At the PBEsol level, Li2PbGeTe3Se (Cm) shows a V/N of 27.7 Å3/atom. At the r2SCAN level, Cu3Si (Pmmm) shows a V/N of 11.8 Å3/atom. According to OFR2, MgYScAl (F-43m) has a V/N of 22.3 Å3/atom. At the MS1 level, intermetallic Fe₅Sn (P4/mmm, #123) shows a V/N of 13.0 Å3/atom. At the r2SCAN level, X2 phase yttrium monosilicate shows a V/N of 13.4 Å3/atom. When it is measured, the volume is 13.83 Å³/atom (diffraction). According to MACE-MPA-0 (machine-learned potential), Pb₂SnCd₂Te₅ (lead tin cadmium telluride) (R3m, #160) has a V/N of 32.2 Å3/atom. At the PBEsol level, NaAlSe2 (R-3m) shows a V/N of 20.8 Å3/atom. In experiments on NaAlSe2 (C2/c), the volume is 24.88 Å³/atom (diffraction). According to r2SCAN+rVV10, Cs₇Cd₃Br₁₃ (cesium cadmium bromide) (I4/mcm, #140) has a V/N of 38.4 Å3/atom. According to PET-MAD-S 1.6 (machine-learned potential), As₂Ga₃N (Imm2, #44) has a V/N of 18.3 Å3/atom. According to optB88-vdW, AgGaSTe (I2₁2₁2₁, #24) has a V/N of 26.2 Å3/atom. At the r2SCAN level, MnTa4Se8 (P63/mmc) shows a V/N of 21.3 Å3/atom. At the r2SCAN level, S₄SeZn₅ (I4̄, #82) shows a V/N of 20.2 Å3/atom. According to r2SCAN, O₂₀P₅Rb₃Ti₃ (Pca2₁, #29) has a V/N of 13.9 Å3/atom. At the r2SCAN+rVV10 level, Ni₂MoSe₅ (nickel molybdenum selenide) (P3m1, #156) shows a V/N of 19.0 Å3/atom. According to r2SCAN+rVV10, Ba3AsN (C2/m) has a V/N of 30.1 Å3/atom. At the r2SCAN level, intermetallic LaAg₅ (F4̄3m, #216) shows a V/N of 20.5 Å3/atom.